Calculated properties

Crystal & Space group & Method & Remark & Result & experiment \\
\hline
Na$_{3}$Np$_{2}$TcN$_{6}$ & C2/m, monoclinic & HSE06 & - & calculated direct gap E$_{g}$^dir 0.98 eV & - \\
LaZnGeBr & R$\bar{3}$m, rhombohedral & HSE06 & - & calculated direct gap E$_{g}$^dir 1.32 eV; calculated band gap with SOC 0.79 eV & - \\
Bi$_{2}$GeTe$_{4}$ & R$\bar{3}$m, rhombohedral & HSE06+D3 & - & calculated direct gap E$_{g}$^dir 0.77 eV; calculated band gap with SOC 0.06 eV; ρ$_{calc}$ 7.82 g/cm^3; energy above the lowest-energy combination of other phases 6 meV/atom & band gap = 0.18 eV, band gap = 0.2 eV, density = 7.54 g/cm³ (hexagonal, experimental density) \\
CaPtO3 & Cmcm & HSE06, corrected for spin-orbit coupling & - & calculated direct gap E$_{g}$^dir 3.30 eV & - \\
KBeTiS$_{3}$ & Cmcm, orthorhombic & HSE06 & - & calculated direct gap E$_{g}$^dir 1.62 eV & - \\
Pa2Br8Cl & C2/m & HSE06 & - & calculated direct gap E$_{g}$^dir 0.26 eV & - \\
CsHoIn$_{2}$Br$_{6}$ & R3, rhombohedral & r²SCAN+rVV10 & 4f levels left out & calculated direct gap E$_{g}$^dir 3.58 eV & - \\
SrZr$_{3}$O$_{4}$F$_{6}$ & Fm$\bar{3}$m, cubic & HSE06 & - & calculated direct gap E$_{g}$^dir 6.40 eV; calculated band gap with SOC 6.40 eV & - \\